{"formula": "MnSnPt (F-43m, Z = 4, diffraction)", "source": "lab-measured", "unit cell volume": "245.7 Å³, or 20.47 Å³ per atom"}
{"formula": "Y2Au (Pnma, Z = 4, 293 K, diffraction)", "source": "lab-measured", "unit cell volume": "312.7 Å³, or 26.05 Å³ per atom"}
{"formula": "AcCl3 (P63/m, Z = 2, diffraction)", "source": "lab-measured", "unit cell volume": "229.9 Å³, or 28.74 Å³ per atom"}
{"formula": "RbCoC4O4 (C2/c, Z = 8, diffraction)", "source": "lab-measured", "unit cell volume": "1527 Å³, or 19.09 Å³ per atom"}
{"formula": "LaGa2Ir3 (P6/mmm, 6 atoms per cell, single crystal, 301 K, single-crystal X-ray diffraction)", "source": "lab-measured", "unit cell volume": "105.7 Å³, or 17.61 Å³ per atom"}
{"formula": "YCo2B2 (I4/mmm, 10 atoms per cell, powder, X-ray diffraction)", "source": "lab-measured", "unit cell volume": "118.7 Å³, or 11.87 Å³ per atom"}
{"formula": "Mn2SiO4 (Pnma, 28 atoms per cell, diffraction)", "source": "lab-measured", "unit cell volume": "325.2 Å³, or 11.62 Å³ per atom"}
{"formula": "Nb3Sn (Pm-3n, Z = 2, powder, 288 K, pulverized single crystal, X-ray diffraction)", "source": "lab-measured", "unit cell volume": "148.1 Å³, or 18.51 Å³ per atom"}
{"formula": "Pb2Rh (CuAl2 type (C16), I4/mcm, Z = 4)", "source": "lab-measured", "unit cell volume": "258.7 Å³, or 21.56 Å³ per atom"}
{"formula": "H5C5NO (P41212, 48 atoms per cell, 295 K, diffraction)", "source": "lab-measured", "unit cell volume": "437.7 Å³, or 9.12 Å³ per atom"}
{"formula": "AlIr (Pm-3m, 2 atoms per cell, powder)", "source": "lab-measured", "unit cell volume": "26.54 Å³, or 13.27 Å³ per atom"}
{"formula": "PtPb4 (D1d, P4/nbm, 10 atoms per cell)", "source": "lab-measured", "unit cell volume": "264 Å³, or 26.40 Å³ per atom"}